When CKN$_{5}$O in P2$_{1}$/c is calculated with DFT-r2SCAN, the cell volume per atom is 13.1 Å³/atom.
We ran r2SCAN+rVV10 on C8H6Cl2O2 in P-1 and found that its electron effective mass for density of states calculations is 2.8 mₑ, its effective DOS N$_{c}$ (T = 300 K) is 1.2e+20 per cm³, its gap to the next-higher conduction band is 0.11 eV, its hole effective mass m$_{p}$* is 16 mₑ, its valence-band density-of-states effective mass is 13 mₑ and its effective DOS N$_{v}$ (T = 300 K) is 1.1e+21 per cm³.
When BaHfNaNbO$_{6}$ in F$\bar{4}$3m is calculated with DFT-PBEsol, the length of lattice vector a is 8.106 Å, the density is 6.581 g/cm³ and the mean NN distance is 2.170 Å.
When OPaS$_{2}$Tl in P4/mmm is calculated with r2SCAN shifted to the HSE06 gap, the theoretical absorption onset energy minus bandgap is 0.04 eV, the direct absorption onset at α = 10 μm⁻¹ is 2.46 eV, the α$_{dir}$(589 nm) is 0.00 per μm and the ideal solar cell efficiency η (thickness L = 0.5 μm, direct absorption) is 15.1 %.
When InS$_{6}$Sr$_{2}$U in R3 is calculated with r2SCAN+rVV10, the theoretical band-gap energy is 1.16 eV.
When Br$_{3}$FH$_{2}$Sc$_{2}$ in P3m1 (+6.75% [11$\bar{2}$0]/[0001] shear strain) is calculated with M06-SX, the theoretical direct band gap is 4.553 eV.
When Ir–Ti–Zr glass (39 at.% Ir, 33 at.% Ti and 28 at.% Zr) is calculated with DFT-r2SCAN (remark: a learned potential made the glass; this method failed its lab check), the thermal conductivity at room temperature is 4.29 W/(m·K), the electronic thermal conductivity at room temperature is 3.82 W/(m·K) and the lattice thermal conductivity at room temperature is 0.47 W/(m·K).
We ran Boltzmann equation in r2SCAN on Fe$_{2}$RuTe$_{6}$ in P$\bar{3}$1m (temperature: 300) and found that its lattice thermal conductivity (κ$_{xx}$ + κ$_{yy}$ + κ$_{zz}$)/3 at room temperature in r2SCAN is 10.6 W/(m·K), its minimum over directions of the lattice thermal conductivity κ$_{l}$ at room temperature from r2SCAN Boltzmann transport is 10.04 W/(m·K), its anisotropy factor κ$_{lat}$(max)/κ$_{lat}$(min) at room temperature from the BTE with the r2SCAN meta-GGA is 1.18, its average phonon broadening relative to mode frequency at room temperature from the BTE with the r2SCAN functional is 0.39 % and its off-diagonal share of the lattice thermal conductivity at room temperature from r2SCAN Boltzmann transport is 1.18 %.
We ran DFT-r2SCAN on GaPdSc$_{3}$ in Cmcm and found that its max. atomic-sphere spin moment m$_{s}$ is 0.39 μ_B.
We ran DFT-r2SCAN on As$_{2}$Ba$_{5}$O$_{12}$S$_{2}$ in Pm and found that its electron effective mass for density of states calculations is 0.51 mₑ, its effective DOS N$_{c}$ (T = 300 K) is 9.1e+18 per cm³, its gap to the next-higher conduction band is 0.67 eV, its hole effective mass m$_{p}$* is 1.6 mₑ, its valence-band density-of-states effective mass is 5.5 mₑ and its effective DOS N$_{v}$ (T = 300 K) is 3.2e+20 per cm³.
We ran r2SCAN+U on Cr$_{3}$Nb$_{6}$O$_{11}$ in P$\bar{3}$m1 and found that its D(E$_{F}$) is 0.22 per eV per atom.
When Ca$_{3}$Ga$_{3}$Ge$_{2}$Rh in P$\bar{6}$2m is calculated with DFT-r2SCAN, the cell volume per atom is 20.0 Å³/atom.
We ran DFT-r2SCAN on GeH$_{6}$Na$_{2}$O$_{6}$ in P$\bar{3}$ and found that its magnetization M is 0.00 Bohr magnetons per atom.
We ran a hybrid's calculation of manganese's light (HSE06 ΔSCF on r2SCAN+U's structure, scaled to measurement) on GeMgO$_{12}$S$_{3}$ in R3c and found that its Mn²⁺ emission energy is 2.18 eV.
When LaRhBi3 in Pbcm is calculated with r2SCAN+rVV10, the D(E$_{F}$) is 0.48 per eV per atom.
When a (11$\bar{2}$0)-oriented surface of AuBaGe in P$\bar{6}$m2 (slab thickness = 6.7 Å) is calculated with r2SCAN+SOC (remark: doubtful: it includes the strain energy of another functional's geometry), the surface energy is 0.75 J/m^2.
When electron carriers in AgBaSe$_{2}$TeY in Cmcm is calculated with r2SCAN + spin-orbit coupling, the Seebeck coefficient at room temperature and a carrier concentration of 1e+18 cm⁻³ is -485 μV/K, the Seebeck coefficient at room temperature and a carrier concentration of 1e+19 cm⁻³ is -289 μV/K, the Seebeck coefficient at room temperature and a carrier concentration of 1e+20 cm⁻³ is -114 μV/K and the Seebeck coefficient at room temperature and a carrier concentration of 1e+21 cm⁻³ is -28 μV/K.
We ran DD-RSH-CAM on Li on the Mg site (Li$_\text{Mg}$) in Mg$_{2}$SeTe in Cm (2a (0.75, 0, 0.21)) (remark: further charges may be stable) and found that its trap level E$_{t}$ − E$_{v}$ (0/-) is 0.82 eV and its trap depth E$_{c}$ − E$_{t}$ (0/-) is 2.93 eV.
When electrons in BaIn2O4 in P21/c is calculated with r2SCAN + spin-orbit coupling, the (S²σ/τ)_max at room temperature is 2.2 ×10¹⁰ W/(m K² s), the (S²σ/τ)_max at T = 600 K is 6.1 ×10¹⁰ W/(m K² s) and the (S²σ/τ)_max at T = 900 K is 11 ×10¹⁰ W/(m K² s).
We ran r2SCAN+rVV10 on NiRh2S4 in Fd-3m and found that its bulk modulus is 141 GPa.
We ran SevenNet-0 (machine-learned potential) on Ga substituting for Pb (site 2 of 3) in Pb4SSe3 in Imm2 (1 in 16) and found that its energy of substitution is 0.55 eV.
When amorphous Hf$_{0.67}$Sr$_{0.24}$Zr$_{0.09}$O$_{x}$ is calculated with r2SCAN+rVV10 (remark: a learned potential made the glass), the density is 7.689 g/cm³, the Young's modulus (Y) is 120.304 GPa, the average number of nearest neighbors per cation is 6.294, the mean bond distance is 2.219 Å and the E$_{form}$ is -3.660 eV per atom.
When La$_{4}$S$_{5}$Y in I4/m is calculated with DFT-r2SCAN, the G is 42.1 GPa, the Young's modulus (Y) is 109 GPa, the Poisson ratio (ν) is 0.29, the density is 5.42 g/cm³, the bulk modulus −V(∂P/∂V) is 86.7 GPa and the universal anisotropic index is 2.4.
We ran r2SCAN+rVV10 on Sr8Pd2P in C2/m and found that its palladium 4d occupation number per atom is 9.7, its DOS-weighted average of E − E$_{F}$ over occupied Pd 4d states is -2.88 eV, its phosphorus 3p occupation number per atom is 5.0 and its DOS-weighted average of E − E$_{F}$ over occupied P 3p states is -2.30 eV.
We ran DFT-r2SCAN on FeGaNi$_{2}$ in P4/mmm (remark: doubtful) and found that its orbital part of the moment on the most strongly magnetic element is 0.045 μ_B.
When AuNb in P2$_{1}$/m is calculated with DFT-r2SCAN, the lowest optical phonon frequency at Γ (imaginary shown as negative) is 49.36 cm-1.
When amorphous Ge31Si8Se61 is calculated with r2SCAN+D3 (remark: a learned potential made the glass), the E$_{form}$ is -0.233 eV per atom.
We ran r2SCAN + spin-orbit coupling on electron carriers in BiInS$_{4}$Zn in Imma (remark: The undoped crystal's own electrons and holes change the coefficient by 10 μV/K or more up to 10¹⁸ per cm³ at 900 K, and the second set's often at heavier doping and lower temperature too. Those values hang on the gap, and on giving electrons and holes the same relaxation time. r2SCAN usually makes a gap too narrow. HSE06 gives these bands a gap of 1.20 eV) and found that its Seebeck coefficient at room temperature and a carrier concentration of 1e+18 cm⁻³ is -317 μV/K, its Seebeck coefficient at room temperature and a carrier concentration of 1e+19 cm⁻³ is -137 μV/K and its Seebeck coefficient at room temperature and a carrier concentration of 1e+20 cm⁻³ is -43 μV/K.
We ran r2SCAN+D4 on SeTeTi in C2/m and found that its ratio of the second-largest to the largest principal plasma energy is 0.93 and its flat-surface solar absorptance is 56 %.
When NbVO4 in C2/c is calculated with r2SCAN+U, the electron effective mass at 8° from the normal to the bc plane is 1.8 mₑ, the effective electron mass in the b direction is 4.8 mₑ and the m$_{e}$* (8° from [001]) is 7.1 mₑ.
When amorphous B74H12C7N7 at 2.340 g/cm³ is calculated with r2SCAN+rVV10 (remark: a learned potential made the glass), the Young's modulus (Y) is 320.460 GPa, the mean coordination number (MCN) is 5.338, the mean bond distance is 1.742 Å, the E$_{form}$ is 0.063 eV per atom and the P is 1.787 GPa.
When As$_{4}$Mo$_{5}$ in I4/m is calculated with DFT-r2SCAN, the average interband ε₂ between 800 and 2500 nm is 28.